Calculated properties

| Crystal | Space group | System | Theory | Remark | Result | lab value |
|---|---|---|---|---|---|---|
| Ca5Ga2As6 | Pbam | tellurium atom occupying an arsenic lattice site (Te_As), site 4h at 0.16 0.1 0.5 | HSE06 | further charges may be stable | transition level ε(−1/+1) measured from the VBM 0.62 eV; transition level ε(−1/+1) measured down from the CBM 0.08 eV | - |
| Na2HPO4·H2O | P-1 | - | r2SCAN | - | nearest-neighbour bond length d(H–O) 0.98 angstrom; nearest-neighbour bond length d(P–O) 1.52 angstrom; nearest-neighbour bond length d(Na–O) 2.31 angstrom | - |
| ordered Hg0.5Zn0.5Te | R3m | - | r2SCAN+rVV10 | - | vibrational free energy at 50 K 17 meV/atom; vibrational free energy at 100 K 8 meV/atom; vibrational free energy at 200 K -25 meV/atom; vibrational free energy at 298 K -70 meV/atom; vibrational free energy at 600 K -250 meV/atom; vibrational free energy at 1000 K -549 meV/atom | - |
| Sr3Y2O6 | I4/mmm | - | r2SCAN | has imaginary modes; without LO-TO splitting | top zone-centre optical mode 623 cm⁻¹ | - |
| SrCaSi | P42/mmc | - | SevenNet-0 (machine-learned potential) | - | formation energy -0.38 eV/atom | - |
| NiPtF6 | R-3 | - | SevenNet-l3i5 (machine-learned potential) | - | atomic volume 12.9 Å3/atom | volume = 12.00 Å³/atom (diffraction) |
| cubic RbCaF3 (100) covered by monoclinic TaON (11-1) | - | - | r2SCAN+rVV10 | - | interfacial work of separation 0.870 J m⁻²; shortest film–substrate distance 2.15 angstrom; interfacial dipole 2.70 eV | - |
| ZrTaNbN | P21/m | 2 + 2 superlattice | r2SCAN | - | density ρ 10.22 g/cm3; mean NN distance 2.310 angstrom; unit-cell edge length a 6.637 angstrom; unit-cell parameter b 3.320 angstrom; c-axis length 11.19 angstrom; angle β between the conventional lattice vectors a and c 90.21 degrees | - |
| CoPtP | F-43m | - | r2SCAN | - | Im ε_inter at ħω = 3 eV 13; Im ε_inter at ħω = 5 eV 7.5 | - |
| InAl2N3 | Cmc21 | - | r2SCAN | - | density ρ 4.89 g/cm3; decomposition energy ΔEd (compound minus competing phases) 42 meV/atom; cohesive energy of the solid 5.07 eV/atom | - |
| Ga3AsTe3 | Pmn21 | - | r2SCAN+rVV10 | - | distance to the convex hull 17 meV/atom; cohesive energy of the solid 3.19 eV/atom; density ρ 5.56 g/cm3; spin-orbit-corrected formation energy per atom -0.377 eV/atom | - |
| BaHgS2 | R-3m | - | evGW0@r2SCAN | - | theoretical direct gap Eg,dir 5.099 eV | - |
| rhombohedral ZnSnF6 (11-20) covered by tetragonal MgH2 (100) | - | - | r2SCAN+rVV10 | - | interfacial work of separation 1.58 J m⁻²; shortest film–substrate distance 1.63 angstrom; interfacial dipole -1.28 eV | - |
| Ba8Bi4O3 | I4/mmm | - | r2SCAN+rVV10 | - | nearest-neighbour bond length d(Ba–O) 2.43 angstrom; nearest-neighbour bond length d(Ba–Bi) 3.54 angstrom | - |
| CaBiO3 | R-3 | - | r2SCAN | - | Fermi-level DOS projected onto Ca 3d orbitals (per eV per Ca atom) 0.028; Fermi-level DOS projected onto Bi 6s orbitals (per eV per Bi atom) 0.17; Fermi-level DOS projected onto Bi 6p orbitals (per eV per Bi atom) 0.011; Fermi-level DOS projected onto O 2p orbitals (per eV per O atom) 0.15 | - |
| Sr2LaCu3O6 | P4/mmm | - | r2SCAN shifted to the HSE06 gap | - | long-wavelength refractive index 2.20; optical permittivity ε_opt 4.84; refractive index at 589 nm 2.34; double refraction at long wavelengths 0.286; birefringence at 589 nm 0.396; threshold energy for direct absorption of 1 per micrometer 2.91 eV | - |
| PdTi2S6 | P-1 | - | r2SCAN+rVV10 | - | atomic volume 19.3 Å3/atom | - |
| beta-vanadia | - | O 1s level, reference: IrO2, in space group 136 | r2SCAN | - | binding energy with respect to the top of the valence band 527.82 eV; core-electron binding energy shift (ΔCEBE) -2.18 eV; core-level shift excluding final-state screening -2.96 eV; final-state relaxation component of ΔBE 0.78 eV | - |
| holmium diboride (HoB2) | P6/mmm | - | LDA | - | unit-cell edge length a 3.227 angstrom; c-axis length 3.768 angstrom | a = 3.279, c = 3.811 Å (AlB2 type, X-ray powder diffraction) |
| Mg2PSe | Cm | - | r2SCAN | - | effective mass of electrons in the [101] direction 0.20 m0; conduction-band effective mass along b 0.30 m0; effective mass mn* for electrons 22° away from the a axis 0.60 m0 | - |
| rock-salt LaP | Fm-3m | holes | HSE06 + spin-orbit coupling | - | Seebeck coefficient S at T = 600 K and doping concentration 1e+18 cm⁻³ -78 μV K⁻¹; Seebeck coefficient S at T = 600 K and doping concentration 1e+19 cm⁻³ -4 μV K⁻¹; Seebeck coefficient S at T = 600 K and doping concentration 1e+20 cm⁻³ 163 μV K⁻¹; Seebeck coefficient S at T = 600 K and doping concentration 1e+21 cm⁻³ 94 μV K⁻¹ | - |
| Ca2Al2O5 | Ima2 | - | r2SCAN | - | me* (DOS) 0.49 m0; conduction-band effective DOS at 300 K 8.7e+18 cm⁻³; splitting between the lowest and second-lowest conduction bands 1.66 eV; hole effective mass mh* 1.4 m0; hole DOS effective mass 3.1 m0; VB effective density of states at 300 K 1.4e+20 cm⁻³ | - |
| C7H11Cl4N2Sb | C2/c | - | r2SCAN+rVV10 | - | B/G 3.50; P-wave velocity VP 3.13 km/s; transverse sound velocity 1.42 km/s; average speed of sound 1.60 km/s; Debye temperature (ΘD) 207 K; minimum lattice contribution to the thermal conductivity 0.63 W/m·K | - |
| ScZrCd6 | P-6m2 | - | r2SCAN | - | atomic volume 21.0 Å3/atom | - |